Task: estimate the r2SCAN+rVV10 with dielectric-dependent hybrid r2SCAN band edges result for a cubic CdSe(110)/ZnSnAs2(110) stack (remark: not checked against measurements).
Answer: valence offset (film less substrate) -1.11 eV and conduction offset (film less substrate) 0.02 eV

Task: estimate the r2SCAN+rVV10 result for AlSCl7 (space group Pc).
Answer: mean Bader charge (Al) 2.46 e, mean Bader charge (S) 0.95 e and mean Bader charge (Cl) -0.49 e

Task: estimate the r2SCAN result for a dilute In dopant in Hf2Ga3 (space group Fdd2) (remark: it replaces Ga; with a chemical potential of -0.39 eV for the replaced atom).
Answer: heat of solution from its element 0.49 eV

Q: What does r2SCAN give for CrFeNi (space group I4mm)?
A: The magnetisation is 0.006 T and the spin polarisation at Fermi level is 88 %.

Task: estimate the r2SCAN result for Y12ScC7 (space group R-3) (remark: metallic, and in good metals electrons carry most of the heat).
Answer: bulk over shear modulus 1.49, longitudinal sound speed 5.54 km/s, transverse sound speed 3.30 km/s, mean sound speed 3.65 km/s, Debye temperature 390 K and minimum lattice thermal conductivity 0.87 W/(m K)

In the lab, AgCN (R3m) shows a highest zone-centre phonon of 2164 cm⁻¹ (powder, infrared spectroscopy).
Task: estimate the sX-LDA result for AgCN (space group P6mm) (remark: without LO-TO splitting).
Answer: top optical phonon 2421 cm-1

Task: estimate the r2SCAN result for YbPd(CO3)2 (space group P-1).
Answer: mean Bader charge (Yb) 2.10 e, mean Bader charge (Pd) 0.81 e, mean Bader charge (C) 2.37 e and mean Bader charge (O) -1.27 e

Q: What does r2SCAN give for TaWMo2 (space group Immm)?
A: The electrons per atom (filled shells, Ta 5d) is 3.9, the band centre from the Fermi level (filled shells, Ta 5d) is -2.50 eV, the electrons per atom (filled shells, W 5d) is 4.9, the band centre from the Fermi level (filled shells, W 5d) is -2.59 eV, the electrons per atom (filled shells, Mo 4d) is 5.2 and the band centre from the Fermi level (filled shells, Mo 4d) is -2.60 eV.